Simulation summary

At the HSE06+D3(BJ) level, Zr2SiAsTe2 in P-4m2, no. 115 (under biaxial strain of +0.75% in the (001) plane) (remark: without LO-TO splitting) shows an ω_max(Γ) of 358 cm^-1.
At the r²SCAN level, Ga2Ca5N4 (010) in Cmce, no. 64 (half a plane of Ca termination above N and Ga) shows a change in distance of the outermost Ca atoms from the slab midplane on relaxation of 0.07 Å.
At the r²SCAN level, RhNiSrSb2 in P4/nmm, no. 129 shows a magnetic moment per atom of 0.1 Bohr magnetons per atom.
At the a hybrid's calculation of manganese's light (HSE06 ΔSCF on r²SCAN+U's structure, scaled to measurement) level, double perovskite TaScCa2O6 shows a photon energy of Mn(II) emission of 1.985 eV.